First-principles data

We ran DFT-r2SCAN on Cs2WO2S2 (space group C2/c) (-0.75% biaxial strain in the (001) plane) and found that its volume is 29.0 Å³ per atom.
When NaTlZn2Br6 (space group C2/c) is calculated with r²SCAN+rVV10, the volume is 31.6 Å³ per atom.
Experiment gives unstrained NiWO4 (P2/c) a volume of 10.65 Å³/atom (diffraction). We ran DFT-PBEsol on wolframite NiWO4 (under biaxial strain of +2% in the (010) plane) and found that its volume is 10.6 Å³ per atom.
We ran r²SCAN+U on KCu2InF8 (space group I422) and found that its volume is 12.9 Å³ per atom.
We ran MACE-MPA-0 (machine-learned potential) on Ru3Co2Ag5 (space group R-3m) and found that its volume is 15.7 Å³ per atom.
When PbSeS (space group P4/mbm) (1:1 superlattice) is calculated with DFT-PBEsol, the volume is 24.5 Å³ per atom.
We ran rVV10 on ordered GeS0.25Se1.75 (space group P3m1) and found that its volume is 23.3 Å³ per atom.
We ran DFT-r2SCAN on NaAgSiF6 (space group Pnma) and found that its volume is 13.9 Å³ per atom.
When Mg2Sc2Co (space group I4/mmm) (P = 8 GPa) is calculated with LAK, the volume is 18.6 Å³ per atom.
When Cu3In2Bi (space group Amm2) is calculated with PET-MAD-S 1.6 (machine-learned potential), the volume is 19.5 Å³ per atom.
We ran HISS on Rh2In3 (space group P-3m1) and found that its volume is 18.8 Å³ per atom.
We ran DFT-PBEsol on MgCu2GeTe4 (space group I-42m) (under biaxial strain of +3% in the (001) plane) and found that its volume is 28.4 Å³ per atom.
When delafossite CoPdO2 (space group R-3m) is calculated with PBEsol, at 300 K with vibrations, on the crystal relaxed again in that, the volume is 10.2 Å³ per atom.
When Lu3PbC (space group Pm-3m) is calculated with DFT-PBEsol, the volume is 21.0 Å³ per atom.
Experimentally, AgInS2 (R-3m) has a volume of 19.76 Å³/atom (diffraction). We ran r²SCAN+SOC on CuAu-ordered AgInS2 and found that its volume is 24.5 Å³ per atom.
When AlSiTe3 (space group P-31m) is calculated with HSE06+D3, the volume is 27.0 Å³ per atom.